| crystal | symmetry | case | method | result | lab value |
|---|---|---|---|---|---|
| rock-salt zirconium nitride | - | - | DFT-PBEsol | bulk modulus 270 GPa | bulk modulus 216 GPa (single crystal, from measured single-crystal elastic constants) |
| vanadium zinc lead carbide V4ZnPbC2 | P-6m2, hexagonal | - | MACE-MPA-0 (machine-learned potential) | formation energy -0.26 eV/atom | - |
| BeVO6P | P1, triclinic | - | a learned potential, harmonic, on a structure that the potential relaxed and DFT didn't | lowest optical phonon at Γ (negative if imaginary) by a learned potential 91 cm⁻¹; highest phonon at Γ without the LO shift by a learned potential 1174 cm⁻¹; lowest phonon among the waves that double the cell (negative if imaginary) by a learned potential 45 cm⁻¹; most imaginary phonon (negative, or 0 if there is none) by a learned potential 0 cm⁻¹; top of the phonon spectrum by a learned potential 1264 cm⁻¹; mean phonon frequency by a learned potential 529 cm⁻¹ | - |
| rhombohedral perovskite lanthanum gallate | - | (11-20) surface plane, 5.6 Å thin film | DFT-PBE | calculated band gap 2.86 eV | bulk LaGaO3 (orthorhombic perovskite, Pnma): band gap 4.4 eV |
| potassium tin telluride K2SnTe5 | I4/mcm, tetragonal | - | r2SCAN+rVV10 | density 5.03 g/cm³; energy above competing phases -20 meV/atom; cohesive energy 2.88 eV/atom | density 5.08 g/cm³ (tetragonal, direct density measurement) |
| actinium ruthenium hydride AcRuH3 | Pm-3m, cubic | - | DFT-r2SCAN | volume 11.7 Å³/atom | - |
| RbNaBe2(BO3)2 | P-3m1 | - | DFT-HSE06 | formation energy -2.40 eV/atom | - |
| cesium silver fluoride Cs2Ag3F6 | C2/m, monoclinic | - | r2SCAN+rVV10 | density 5.88 g/cm³; cohesive energy 3.39 eV/atom; states at Fermi level 0.097 per eV per atom | - |
| LiAuF6 (lithium hexafluoroaurate) | R-3, rhombohedral | (01-12) surface plane | r2SCAN+rVV10 | surface semilocal ionisation energy 9.99 eV; surface semilocal electron affinity 7.36 eV | - |
| L12 TiPd3 | Pm-3m | +1.6% uniaxial strain along [001], other dimensions held | DFT-PBEsol | resistivity times mean free path, ρλ (along c) 31.74 10⁻¹⁶ Ω m²; energy relative to the unstrained cell 3.369 meV/atom; uniaxial stress, positive in tension 4.624 GPa | - |
| orthorhombic I | Cmce | - | r2SCAN+D3 | density 5.06 g/cm³; energy above competing phases 0 meV/atom | density 4.93 g/cm³ (orthorhombic, 293 K) |
| calcium ruthenium germanide CaRu2Ge2 | I4/mmm, tetragonal | - | DFT-PBE | volume 18.4 Å³/atom | - |
| L10 IrNb | - | - | DFT (LDA) | formation energy -0.53 eV/atom | - |
| 9R Li | R-3m | - | DFT-PBEsol | resistivity at 300 K 10.2 μΩ cm | Li (bcc, Im-3m): resistivity 9.32 μΩ cm (295 K, residual resistivity subtracted) |
| BiSb3Te6 | Pm, monoclinic | nanosheet, 2-layer | DFT (LDA) | cleavage energy 0.30 J/m2 | - |
| cesium manganese chloride Cs3MnCl5 | P63/mcm, hexagonal | - | r2SCAN+rVV10 | volume 31.4 Å³/atom | - |